Computed values

r2SCAN gives orthorhombic ZnRh$_{4}$Mn$_{3}$ (Pmmm) a shear modulus of 83.8 GPa, a modulus of elasticity of 218 GPa, a negative ratio of transverse to axial strain of 0.30, a ρ of 9.70 g/cm³, an inverse volume compressibility of 182 GPa and a universal anisotropic index of 0.42.
r2SCAN gives monoclinic HgAgAsS$_{3}$ (Cc) (at a temperature of 300 K) a phonon thermal conductivity (κ$_{ph}$) of 0.36 W m⁻¹ K⁻¹, an isotopically pure lattice thermal conductivity of 0.36 W m⁻¹ K⁻¹, a phonon thermal conductivity κ$_{ph}$ in grains of size 100 nm of 0.32 W m⁻¹ K⁻¹, a lattice component of thermal diffusivity of 0.21 mm²/s, an isochoric heat capacity Cv of 1.70 MJ/(m³ K) and a specific-heat-weighted anharmonic phonon linewidth in percent of frequency of 7.9.
r2SCAN+rVV10 predicts that monoclinic Rb$_{6}$I$_{2}$BrCl$_{3}$ (C2/m) has a calculated direct gap E$_{g}$^dir of 4.35 eV and a calculated band gap with SOC of 4.11 eV.
r2SCAN gives orthorhombic In$_{4}$Rh$_{2}$Sc$_{5}$ (Pbam) a zz component of the Rh electric-field-gradient tensor in its principal axis system of 11.3 ×10²¹ V/m² and a η$_{Q}$(Rh) of 0.62.
r2SCAN predicts that MgFePt6 (P4/mmm) has a shear modulus of 90.0 GPa, a modulus of elasticity of 238 GPa, a negative ratio of transverse to axial strain of 0.32, a ρ of 17.4 g/cm³, an inverse volume compressibility of 225 GPa and a universal anisotropic index of 0.42.
r2SCAN predicts that monoclinic PtCo$_{6}$Fe (C2/m) has a shear modulus of 75.8 GPa, a modulus of elasticity of 202 GPa, a negative ratio of transverse to axial strain of 0.33, a ρ of 10.8 g/cm³, an inverse volume compressibility of 203 GPa and a universal anisotropic index of 2.1.
HSE06 with spin–orbit coupling gives free holes in rhombohedral Mg$_{3}$LaSb$_{3}$ (R-3) a highest power factor normalised by the relaxation time at room temperature with a Seebeck coefficient of magnitude no less than 100 microvolts per K of 2.6 ×10¹⁰ W/(m K² s) and a highest power factor normalised by the relaxation time at 600 K with a Seebeck coefficient of magnitude no less than 100 microvolts per K of 11 ×10¹⁰ W/(m K² s).
r2SCAN predicts that Li3Tl(NO3)4 (#155) has a per-atom electron population of the occupied Tl(6s) states of 1.9, an occupied Tl 6s band center relative to the valence band maximum of -2.08 eV, a per-atom electron population of the occupied Tl(6p) states of 0.5, an occupied Tl 6p band center relative to the valence band maximum of -5.22 eV, a per-atom electron population of the occupied N(2p) states of 1.8 and an occupied N 2p band center relative to the valence band maximum of -8.12 eV.
r2SCAN predicts that orthorhombic Sn$_{2}$ZnMg$_{2}$ (Ibam) has an absorptive part of the interband relative permittivity at 0.5 eV of 79, an absorptive part of the interband relative permittivity at 0.75 eV of 46, an absorptive part of the interband relative permittivity at 1 eV of 35, an absorptive part of the interband relative permittivity at 1.25 eV of 26, an absorptive part of the interband relative permittivity at 1.5 eV of 23 and an absorptive part of the interband relative permittivity at 2 eV of 28.
HSE06+BSE predicts that a nanosheet of trigonal In$_{2}$Ca$_{2}$S$_{5}$ (P-3m1) (1 ML) has an electron–hole binding energy of the lowest direct excitonic state of 0.458 eV and an optical gap (lowest bright exciton) of 1.465 eV.
r2SCAN predicts that orthorhombic AlNbTa$_{6}$ (Cmmm) has an absorptive part of the interband relative permittivity at 0.5 eV of 128, an absorptive part of the interband relative permittivity at 0.75 eV of 72, an absorptive part of the interband relative permittivity at 1 eV of 46, an absorptive part of the interband relative permittivity at 1.25 eV of 41, an absorptive part of the interband relative permittivity at 1.5 eV of 38 and an absorptive part of the interband relative permittivity at 2 eV of 22.
HSE06 predicts that tetragonal In$_{3}$Hg$_{2}$Na$_{3}$Te$_{8}$ (P-4) has a wavenumber of the lowest-lying optical phonon at the Brillouin zone centre (negative if imaginary) of 17.33 1/cm.
r2SCAN+rVV10 predicts that tetragonal AlCd$_{2}$AgSe$_{4}$(1 0 1) surface (I-42m) (terminated by a half-occupied layer of Ag, with Se beneath) has an occupied surface-state level above the bulk VBM of 0.12 eV and a mean in-plane tensile surface stress of -0.1 N/m.
v2-sregTM gives monoclinic AgAu$_{2}$Cu$_{2}$ (C2/c) (+0.75% (001) biaxial strain) a calculated bandgap energy of 0.00 eV.
MACE-MPA-0 (machine-learned potential) predicts that orthorhombic AuAgLa$_{3}$ (Cmcm) has a Voigt–Reuss–Hill shear modulus of 16.55 GPa, an E$_{Hill}$ of 43.83 GPa, a maximum zone-centre phonon frequency ω$_{max}$ of the modelled cell of 95.37 1/cm, an E$_{mix}$ (ref. La$_{3}$Au$_{2}$ and La$_{3}$Ag$_{2}$, both I4/mmm) of 2.530 meV/atom, a Poisson's ratio from the Hill-averaged bulk and shear moduli of 0.325 and a speed of sound (longitudinal, polycrystalline) of 2.790 km/s.
r2SCAN predicts that cubic Sc$_{5}$CuS$_{8}$ (F-43m) (at a temperature of 300 K) has a cutoff frequency for 50% of the phonon heat transport in 100 nm grains of 59 1/cm and a cutoff frequency for 90% of the phonon heat transport in 100 nm grains of 157 1/cm.
r2SCAN+rVV10 predicts that monoclinic Na$_{6}$ICl$_{5}$ (C2/m) has a m$_{e}$* (7° from c*) of 0.38 m_e and an electron mass transverse to that direction of 0.39 m_e.
HSE06 gives MgIn2S4 (I-42m) a calculated direct gap E$_{g}$^dir of 2.79 eV and a calculated band gap with SOC of 2.77 eV.
r2SCAN predicts that rhombohedral RuBa$_{3}$NaO$_{6}$ (R-3c) (at a temperature of 600 K) has a phonon thermal conductivity (κ$_{ph}$) of 2.1 W m⁻¹ K⁻¹, an isotopically pure lattice thermal conductivity of 2.1 W m⁻¹ K⁻¹, a phonon thermal conductivity κ$_{ph}$ in grains of size 100 nm of 1.7 W m⁻¹ K⁻¹, a lattice component of thermal diffusivity of 0.87 mm²/s, an isochoric heat capacity Cv of 2.47 MJ/(m³ K) and a specific-heat-weighted anharmonic phonon linewidth in percent of frequency of 4.9.
HSE06 predicts that C12H14N4O4 (P-1) has a calculated bandgap energy of 2.52 eV.
r2SCAN+rVV10 with HSE06 band edges gives F on S's site in Rb2Pt3S4 (Fmmm) (in the growth that favours it most) an energy of formation for net charge +1 with the electron chemical potential at the VBM of 1.84 eV, an energy of formation for net charge -1 with the electron chemical potential at the VBM of 3.84 eV and an energy of formation for net charge -2 with the electron chemical potential at the VBM of 6.22 eV.
a hybrid's calculation of manganese's light (HSE06 ΔSCF on r2SCAN+U's structure, scaled to measurement) gives Sr2CaTeO6 (P21/c) a luminescence energy of divalent manganese of 2.266 eV.
HSE06 predicts that Sc2AlSi2 (Immm) has a calculated bandgap energy of 0.00 eV.
r2SCAN predicts that tetragonal Au$_{3}$Pd$_{4}$Mg(1 0 1) surface (I4/mmm) (Pd-terminated, with Au and Pd beneath) has a work function of 5.02 eV.